{"compound": "La2Mn3ZnGe4", "space_group": "P-4m2, no. 115", "method": "DFT (r2SCAN)", "volume [Å³/atom]": 19.7}
{"compound": "Sc2RhAl", "space_group": "P4/mmm, no. 123", "method": "DFT (r2SCAN)", "density of states at the Fermi level [per eV per atom]": 0.55}
{"compound": "V2Te2O7F2", "space_group": "P-1, no. 2", "system": "T/K = 300", "method": "r2SCAN+U+rVV10", "median group velocity of heat-carrying phonons along the direction of highest thermal conductivity [km/s]": 2.4}
{"compound": "amorphous Hf2Si2O5N2", "system": "interstitial N, mean over sites", "method": "hybrid DFT (HSE06)", "remark": "this method failed its lab check in oxides; a learned potential made the glass", "defect U_eff, charge state 0 [eV]": 0.27, "defect U_eff, charge state -1 [eV]": 0.59, "defect U_eff, charge state -2 [eV]": -0.90}
{"compound": "SrMg2Bi2", "space_group": "I4/mmm, no. 139", "system": "biaxially strained by -1% in the (001) plane", "method": "PBEsol+D3", "strain-induced change in total energy [meV/atom]": 1.408, "mean biaxial stress (tension positive) [GPa]": -0.790}
{"compound": "B2 NiAl", "experimental value": "volume 11.96 Å³/atom (diffraction)", "method": "r2SCAN, at 300 K with vibrations", "phonon-corrected volume V at 300 K from the r2SCAN meta-GGA [Å³/atom]": 11.89}
{"compound": "CaPd7Sb2", "space_group": "I4/mmm, no. 139", "method": "DFT (r2SCAN)", "shortest Pd–Sb bond length [Å]": 2.62, "shortest Ca–Pd bond length [Å]": 2.89}
{"compound": "TaRh", "space_group": "P4/mmm, no. 123", "system": "cell parameters taken from VRh", "method": "MACE-MPA-0 (machine-learned potential)", "remark": "without LO-TO splitting", "highest-frequency Γ mode without LO–TO splitting [cm⁻¹]": 261}
{"compound": "amorphous Si50Ta28Al22 oxide", "method": "DFT (r2SCAN)", "remark": "a learned potential made the glass", "theoretical electronic gap counting tail states [eV]": 3.732}
{"compound": "Sc5Co2IrIn2", "space_group": "P4/mbm, no. 127", "method": "DFT (r2SCAN)", "density of states at the Fermi level [per eV per atom]": 0.53}
{"compound": "AuZn (110) deposited on Zn2SnO4 (100) [spinel (110)]", "method": "r2SCAN+rVV10 with HSE06 band edges", "remark": "this method failed a lab check: a barrier's change between two metals on one substrate", "n-type Schottky barrier [eV]": 0.05, "p-type Schottky barrier [eV]": 2.77}
{"compound": "NiRh12Ir3", "space_group": "P4/mmm, no. 123", "method": "DFT (r2SCAN)", "Ni 3d contribution to N(EF) in states per eV per Ni atom": 1.17, "Rh 4d contribution to N(EF) in states per eV per Rh atom": 1.05, "Ir 5d contribution to N(EF) in states per eV per Ir atom": 1.04}
{"compound": "hilgardite-1A (Ca2B5O9Cl·H2O)", "space_group": "P1", "method": "DFT (r2SCAN)", "electron Fröhlich parameter αe": 3.04, "electron polaron binding energy [meV]": 195, "electron effective mass including polaronic renormalisation [mₑ]": 1.1, "mean energy of the longitudinal polar phonons [meV]": 61}
{"compound": "Ta2CrRu", "space_group": "Fm-3m", "method": "DFT (r2SCAN)", "formation enthalpy [eV/atom]": -0.26}
{"compound": "RbMg3CdSb3", "space_group": "Pmm2", "method": "r2SCAN+rVV10", "B0 [GPa]": 26}
{"compound": "CdI2-type SnSe2", "system": "temperature: 300, bands: hse06, doping: 19", "method": "Boltzmann transport with scattering in proportion to the density of states (r2SCAN's bands fitted to HSE06's, with spin-orbit coupling)", "Seebeck coefficient at 300 K and an electron concentration of 10¹⁹ cm⁻³ (scattering rate proportional to the DOS) [μV/K]": -250, "Seebeck coefficient at 300 K and a hole concentration of 10¹⁹ cm⁻³ (scattering rate proportional to the DOS) [μV/K]": 388}
{"compound": "Zr2Ir3Al9", "space_group": "Cmcm, no. 63", "method": "DFT (r2SCAN)", "average net Bader charge per Zr atom [e]": 1.38, "average net Bader charge per Ir atom [e]": -5.34, "average net Bader charge per Al atom [e]": 1.48}
{"compound": "Ag2CuGaSe4", "space_group": "I-4, no. 82", "method": "DFT (r2SCAN)", "single-crystal elastic constant C11 [GPa]": 68.7, "single-crystal elastic constant C12 [GPa]": 63.5, "single-crystal elastic constant C13 [GPa]": 56.7, "single-crystal elastic constant C33 [GPa]": 65.3, "single-crystal elastic constant C44 [GPa]": 13.3, "single-crystal elastic constant C66 [GPa]": 20.0}
{"compound": "AcRhSbO", "space_group": "P4/nmm, no. 129", "method": "DFT (r2SCAN)", "real relative permittivity (n² − k²) at 633 nm": 9.8, "imaginary part of the dielectric function at 633 nm": 13}
{"compound": "SiAsTe3", "space_group": "R-3, no. 148", "system": "H in an interstitial position", "method": "hybrid DFT (HSE06)", "(+1/−1) charge transition level above the VBM [eV]": 0.25, "(+1/−1) charge transition level below the CBM [eV]": 0.77}
{"compound": "Nb4RhC2", "space_group": "Cmcm, no. 63", "method": "DFT (r2SCAN)", "ratio of absorption cross-section to particle volume for a small sphere suspended in water at wavelengths of 400 to 700 nm [μm²/μm³]": 13, "ratio of absorption cross-section to particle volume for a small sphere suspended in water at wavelengths of 700 to 1350 nm [μm²/μm³]": 3.9}
{"compound": "Ni2Sb3", "space_group": "R-3c, no. 167", "method": "DFT (r2SCAN)", "shortest Ni–Sb bond length [Å]": 2.53}
{"compound": "Cu4Zr7S16", "space_group": "R3m, no. 160", "method": "DFT (r2SCAN)", "average volume of copper atoms by Bader partitioning [Å3]": 13.9, "average volume of zirconium atoms by Bader partitioning [Å3]": 12.4, "average volume of sulfur atoms by Bader partitioning [Å3]": 26.7}
{"compound": "NaSr2PuO6", "space_group": "P21/c, no. 14", "system": "T/K = 300", "method": "DFT (r2SCAN)", "median mean free path (MFP) of heat-conducting phonons [nm]": 18, "median speed of heat-carrying phonons [km/s]": 2.4, "median phonon lifetime (heat-carrying modes) [ps]": 8.0}
{"compound": "FeNi(101) surface", "space_group": "I41/amd, no. 141", "method": "DFT (r2SCAN)", "vacuum work function [eV]": 3.93}
{"compound": "SrV2O5", "space_group": "Pmmn, no. 59", "system": "gap: HSE06, wavelength: 589, thickness: 500", "method": "r2SCAN+U with independent particles and HSE06's gap, at 589 nm", "refractive index n at 589 nm (below the direct band gap)": 2.03, "birefringence at 589 nm (if below the direct band gap)": 0.135}
{"compound": "stannite Cu2HgSnSe4", "space_group": "I-42m", "system": "+2.4% biaxial strain in the (001) plane, other dimensions held", "experimental value": "unstrained Cu2HgSnSe4 (stannite, I-42m): band gap 0.17 eV (300 K, direct)", "method": "hybrid DFT (HSE06)", "theoretical minimum direct band gap [eV]": 0.201}
{"compound": "Sr4SSe3", "space_group": "Cmmm", "system": "on the lattice of Ba4SSe3", "method": "DFT (PBEsol)", "polycrystalline shear modulus in the Voigt-Reuss-Hill approximation [GPa]": 19.92, "aggregate Young's modulus Y (VRH) [GPa]": 45.56, "ν_VRH": 0.144, "longitudinal wave speed cL in a polycrystal [km/s]": 3.571, "aggregate shear-wave velocity VS [km/s]": 2.304}
{"compound": "CrNi2Si3", "space_group": "Pmc21, no. 26", "method": "DFT (r2SCAN)", "Cr 3d contribution to N(EF) in states per eV per Cr atom": 0.61, "Ni 3d contribution to N(EF) in states per eV per Ni atom": 0.20, "Si 3p contribution to N(EF) in states per eV per Si atom": 0.10}
{"compound": "CaPd4ZnSb2", "space_group": "R-3m, no. 166", "method": "DFT (r2SCAN)", "modulus of rigidity [GPa]": 20.4, "Young's modulus [GPa]": 56.2, "Poisson's ratio": 0.38, "density [g/cm3]": 8.39, "inverse volume compressibility [GPa]": 64.9, "AU": 1.0}
{"compound": "Rb2NbOCl5", "space_group": "I4mm, no. 107", "method": "r2SCAN with spin–orbit coupling", "spin splitting ΔEVB [meV]": 0.00, "magnitude of the conduction-band spin splitting [meV]": 0.00}
{"compound": "InSbTeSe2", "space_group": "R3m", "system": "(11-20) surface", "method": "DFT (r2SCAN)", "surface energy γ [J/m²]": 0.37}